First-principles data

| crystal | symmetry | system | method | remark | result | measured |
|---|---|---|---|---|---|---|
| W2MoTe4Se2 | P3m1, no. 156 | - | HSE06 | - | electronic part of the relative permittivity (ε_el) 12.8; refractive index 3.58; Δn 1.524; normal-incidence reflectance below the band gap 0.318; electronic polarizability α_e 42.2 Å³ per formula unit | - |
| CaPd2Bi2 | P21/m, no. 11 | - | r2SCAN | - | spectral reflectance R(λ) at 450 nm 40 %; spectral reflectance R(λ) at 550 nm 44 %; spectral reflectance R(λ) at 633 nm 50 %; spectral reflectance R(λ) at 650 nm 52 % | - |
| Li3CuB3O7 | P-1, no. 2 | - | HSE06 | - | maximum absolute local magnetic moment on Cu (atomic-sphere integration) 0.75 Bohr magnetons | - |
| IrS2 | Pnma, no. 62 | - | r2SCAN | - | heat of formation -0.5 eV/atom | formation enthalpy = -138 kJ/mol, or -0.4768 eV/atom |
| Zr2Sn2PtSe10 | P3m1, no. 156 | - | r2SCAN | doubtful: it includes the strain energy of another functional's geometry | heat of formation -0.9 eV/atom | - |
| Mg30ZnMnO32 | P4/mmm, no. 123 | - | HSE06 | - | maximum absolute local magnetic moment on Mn (atomic-sphere integration) 4.19 Bohr magnetons | - |
| YPdAg2 | I4/mmm, no. 139 | - | r2SCAN | - | shear modulus μ 28.3 GPa; Young's modulus (Y) 77.6 GPa; Poisson's ratio 0.37; D_calc 9.05 g/cm3; B 101 GPa; universal anisotropy index A^U 1.5 | - |
| MgZr4 | I4/m | - | r2SCAN | - | Zr magnetic moment 0.06 Bohr magnetons | - |
| GdV0.75Ga0.25O3 | Pnma | random alloy | r2SCAN+U | - | heat of formation -3.2 eV/atom | - |
| BiRhO3 | R3c, no. 161 | - | r2SCAN | - | bulk modulus B_0 146 GPa | - |
| D022 VPt3 | I4/mmm, no. 139 | +3% biaxial strain in the (100) plane | r2SCAN | - | net spin moment 0.3 μB per atom | unstrained VPt3 (I4/mmm): saturation moment per atom = 0.025 μB (4.2 K, high-field magnetization to 150 kOe) |
| C7H5AgN4 | P21/c | - | r2SCAN+rVV10 shifted to the HSE06 gap | - | threshold energy for direct absorption of 1 per micrometer 4.45 eV; computed offset of the absorption onset above the band gap 0.23 eV; threshold energy for direct absorption of 10 per micrometer 4.59 eV; coefficient of direct absorption for 589 nm light 0.00 per μm; ideal solar cell efficiency for a 0.5 μm thick absorber with direct absorption only 0.0 % | - |
| Al5Sb3Te3 | Pmm2 | - | r2SCAN+rVV10 | - | energy separation between the two highest valence bands 0.50 eV | - |
| Y5ScIr6 | Cmmm, no. 65 | - | r2SCAN | - | shear modulus μ 49.0 GPa; Young's modulus (Y) 132 GPa; Poisson's ratio 0.35; D_calc 11.7 g/cm3; B 144 GPa; universal anisotropy index A^U 0.47 | - |
| FeNiCu2 | R3m, no. 160 | - | r2SCAN | - | density of states at the Fermi energy 0.56 per eV per atom | - |
| CaNi5Al7 | Imm2 | - | r2SCAN | - | density of electronic states g(E) within roughly 0.4 eV on either side of the Fermi level 0.451 states/eV per atom | - |